GdPd [Cmcm] | BEEF-vdW | a: 3.816 Å | b lattice parameter: 10.879 Å | c-axis length: 4.602 Å [experiment: a = 3.736, b = 10.55, c = 4.548 Å (diffraction, on the paper's own axes)]
Pb2CdI6 [P-31m] | HSE06+D3 | min. optical phonon freq. at Γ (imag. as negative): 16.92 cm-1
Zn2Mn3O8 [P63mc] | r2SCAN+U and HSE06 | ωLO,max: 730 cm-1
film of Ti2GaN(0001) (P63/mmc) on WSe2(0001) (P63/mmc) | r2SCAN+rVV10 | closest atomic contact across the interface: 2.50 Å | interface dipole potential step ΔV: 0.634 eV
ordered Pt4NiZn0.5Hg0.5 [I4/mmm] | r²SCAN | average volume per atom: 14.8 Å³/atom
LuAlB2O6 [R-3], (0001) plane strained biaxially by +2.4% | DFT-LDA | computed band gap: 5.46 eV
film of Ti5Al2C3(0001) (R-3m) on AgAlS2(110) (I-42d) | r2SCAN+rVV10 | closest atomic contact across the interface: 2.39 Å | interface dipole potential step ΔV: 0.33 eV
ordered Sc0.5Al0.5N [I41/amd], (001) plane strained biaxially by -0.75% | HSE | computed minimum direct energy gap: 2.230 eV
BaTiO3(11-20) (R3m) deposited on CaIn2P2(10-10) (P63/mmc) | r2SCAN+rVV10 with HSE06 band edges | valence band step from CaIn2P2 to BaTiO3: -3.92 eV | conduction band step from CaIn2P2 to BaTiO3: -1.40 eV
PuFeZn2H8 [P-3m1] | r²SCAN | energy above the convex hull: 73 meV atom⁻¹ | cohesive energy of the solid: 2.59 eV per atom | crystal density: 7.42 g/cm3 | spin-orbit-corrected formation energy per atom: -0.118 eV per atom
CoPd4Pt4 [I4/mmm] | r²SCAN | distance between nearest platinum atoms: 2.69 Å | Co–Pd nearest-neighbor distance: 2.72 Å
ordered MgSe0.75S0.25 [Pmn21], F_S center | r2SCAN+rVV10 with HSE06 band edges | (+1/0) defect level above the top of the valence band: 2.93 eV | (+1/0) defect level below the bottom of the conduction band: 0.93 eV | (0/-1) defect level above the top of the valence band: 3.33 eV | (0/-1) defect level below the bottom of the conduction band: 0.53 eV